Computed values

compound, symmetry, case, measured, method, remark, result
ordered Te4I0.5Br0.5, P1, -, -, optB86b-vdW, -, density 5.96 g/cm³
thallium tricyanomethanide, P-1, -, -, r²SCAN, -, density 3.23 g/cm³; energy above competing phases 387 meV/atom; cohesive energy 5.48 eV/atom
Mg2Ga2Se4S, P-3m1, -, -, rev-vdW-DF2, -, computed band gap 0.51 eV
Sc4InN5, R-3m, -1% uniaxial strain along [11-20], -, DFT-LDA, doubtful: the gap is so narrow that the bands may be inverted, hole mass (harmonic mean over directions) 0.378 m_e
KInO2, P63/mmc, carriers: electrons, -, "PBEsol, with HSE06's band energies", -, electrons' density-of-states mass on HSE06's bands 0.33 mₑ
LaSb2Zn2, P-3m1, no spin, -, r²SCAN, -, density 6.45 g/cm³; cohesive energy 2.98 eV/atom; states at Fermi level 0.34 per eV per atom
MoNTi, I41md, -, -, PET-OMat-S (machine-learned potential), without LO-TO splitting, top optical phonon 609 cm⁻¹
AlB2-type niobium diboride, P6/mmm, -, -, GGA-PBE, -, "density of states within about 0.2 eV of the Fermi level 0.345 states/eV per atom; mean Fermi velocity 8.118 10⁵ m/s; Drude plasma energy (mean over directions) 8.395 eV; Drude plasma energy (in the basal plane) 8.292 eV; Drude plasma energy (along c) 8.599 eV; resistivity times mean free path, ρλ (mean over directions) 6.062 10⁻¹⁶ Ω m²"
As2Be2Zn, P-3m1, -, -, r²SCAN, -, net moment 0.00 μB per atom
MoO6Rh2, P-31m, -, -, HSE, -, computed band gap 0.78 eV
In3Sr, I4/mcm, -, -, r2SCAN+rVV10, -, net moment 0.00 μB per atom
LiNSr, P4/nmm, -, -, "r2SCAN, of the electrons alone, at long wavelengths", -, birefringence 0.130; refractive index 2.513
EuAu4Si2, Cmmm, -, -, r²SCAN, -, largest atomic moment 6.75 μB; magnetisation 0.00 T; size of the spin polarisation at Fermi level 0.0 %; lead of parallel spins over the best other order -6 meV per magnetic atom
Si2ON2, Cmc21, -, -, r²SCAN, -, density-of-states mass of the electrons 0.46 mₑ; electron mass in the lightest direction 0.44 mₑ; electron mass in the heaviest direction 0.50 mₑ; electrons' distance to the next band at their edge 1.65 eV; density-of-states mass of the holes 2.93 mₑ; hole mass in the lightest direction 2.17 mₑ
iron indium sulfide, I41/amd, "Se_S center, 1 in 16", -, HSE03, -, net spin moment of the cell 16 μB; largest spin moment on one atom 3.359 μB
W2ReCo, Cmcm, -, -, r²SCAN, -, density 17.53 g/cm³; energy above competing phases 160 meV/atom; cohesive energy 6.90 eV/atom; states at Fermi level 0.69 per eV per atom
LiPtSb, Pnma, -, -, r²SCAN, -, share of sunlight that a flat surface absorbs 37 %; plasmonic quality −ε1/ε2 at 633 nm 0.50; reflectance at 633 nm 61 %; transmittance of daylight through a film 10 nm thick 36 %; contrast of the reflectance between polarisations at 633 nm 4 points; mean ε2 of the transitions between bands from 800 to 2500 nm 37.6
AgRh, P4/mmm, -, -, GGA-PBE, -, net moment 0.35 μB per atom
HgMgBi, P4/nmm, -, -, GGA-PBEsol, -, energy of formation -0.14 eV per atom
barium hydride iodide, P4/nmm, -, -, "r2SCAN+rVV10, averaged at 300 K", -, mean hole mass 0.81 mₑ
KPt2O4, I41/a, -, -, GGA-PBEsol, -, density 8.01 g/cm³; states at Fermi level 0.70 per eV per atom
CsLiOs2O6, P63/mmc, -, -, r²SCAN, -, energy of formation -1.36 eV per atom
KS2Y, R-3m, -0.75% biaxial strain in the (0001) plane, "KS2Y (R-3m): band gap 4.01 eV (doped, band edge in photoluminescence excitation)", HSE06@PBE, -, computed band gap 3.30 eV
Nb4O6Rb, P4/mmm, -, -, r²SCAN, -, volume 13.1 Å³ per atom
211 MAX phase AlCNb2, -, -, resistivity 29 μΩ cm (300 K), GGA-PBEsol, -, resistivity from phonons at 300 K (in the basal plane) 11.99 μΩ cm; resistivity from phonons at 300 K (along c) 56.50 μΩ cm; electron-phonon coupling constant λ 0.358; electrons' mean free path at 300 K 8.912 nm
YHf2NbO8, P2/c, -, -, r²SCAN, -, energy of formation -3.56 eV per atom
HfSiTa4, P3m1, -, -, r²SCAN, -, density 14.62 g/cm³; cohesive energy 7.19 eV/atom; states at Fermi level 0.86 per eV per atom
AuNdSb, P63/mmc, -, -, r²SCAN, -, energy of formation -1.05 eV per atom
ordered In0.5Al0.5N, P3m1, -, -, GGA-PBEsol, -, hole mass (harmonic mean over directions) 0.404 m_e; shear modulus (Hill average) 75.77 GPa; Young's modulus (Hill average) 196.6 GPa; elastic constant C11 262.9 GPa; elastic constant C12 108.8 GPa
LiO6ScTi2, R3, -, -, r²SCAN, -, density 3.84 g/cm³; energy above competing phases -6 meV/atom; cohesive energy 6.53 eV/atom
CaCu5, P6/mmm, -, -, DFT-LDA, -, lowest optical phonon at the zone centre (negative if imaginary) 103.7 cm⁻¹
CeBi2O4S, P4/mmm, -, -, r2SCAN+U, -, energy of formation -2.08 eV per atom